First-principles data

| Compound | Symmetry | Case | experimental value | Functional | Remark | Volume [Å³/atom] |
|---|---|---|---|---|---|---|
| LaPt | Cmcm | - | - | optB88-vdW | - | 25.4 |
| Mg₄O₇Zn₃ | I4/mmm | -1.5% biaxial strain in the (001) plane | - | PET-OMat-S (machine-learned potential) | - | 9.8 |
| α-strontium | - | - | volume = 56.32 Å³/atom (diffraction) | r²SCAN | - | 57.2 |
| CoMg₂Zn₃ | R3̄m | - | - | HSE | - | 15.2 |
| Au₅Bi₄Cs₅Hg | C2/m | - | - | r²SCAN | - | 41.8 |
| CsYBeSe3 | Cmcm | - | - | r²SCAN+rVV10 | - | 28.6 |
| In₂Se₆Ta₃ | R32 | - | - | r²SCAN | - | 24.6 |
| EuRuSi2 | P21/m | - | - | r²SCAN | - | 18.5 |
| Ag₂BaBi₂ | I4/mmm | - | - | r²SCAN+rVV10 | - | 29.4 |
| Cd2SnGeBr8 | P-1 | - | - | r²SCAN+rVV10 | - | 30.2 |
| CrMoN₄Rb₂ | R3 | - | - | r²SCAN | - | 17.7 |
| Ga₄Mn₂Sc | I4/mmm | - | - | HSE | doubtful | 16.8 |
| GeILaZn | R3̄m | +2.4% biaxial strain in the (0001) plane | - | PET-OMat-S+D3(BJ) (machine-learned potential) | - | 29.4 |
| Ag3Mg4F12 | Im-3 | - | - | r²SCAN | - | 12.2 |
| AsP₅ | Cm | - | - | PET-MAD-S 1.6+D3(BJ) (machine-learned potential) | - | 20.3 |
| Mg₃P₂Se₂Sn | Pnma | - | - | r²SCAN+rVV10 | - | 23.6 |
| Al₂Ge₂Sr | P3̄m1 | - | - | r²SCAN+rVV10 | - | 22.9 |
| AsCs₂LiS₄ | Cmc2₁ | - | - | r²SCAN+rVV10 | - | 29.5 |
| BiLa₂Pt₄Sb₃ | P4̄m2 | - | - | r²SCAN | - | 23.5 |
| Cs2PaU3O12 | R-3m | - | - | r²SCAN | - | 19.6 |
| Co₂Ge₂Y | P4/nmm | - | - | r²SCAN | - | 15.8 |
| Cu₂ScSi | Cmcm | - | - | GGA-PBEsol | - | 14.2 |
| WN2 | P-6m2 | - | WN2 (R-3m): volume = 13.18 Å³/atom (diffraction) | r²SCAN | - | 9.5 |
| Ba₄Sb₃ | I4̄3d | - | - | r²SCAN+rVV10 | - | 40.7 |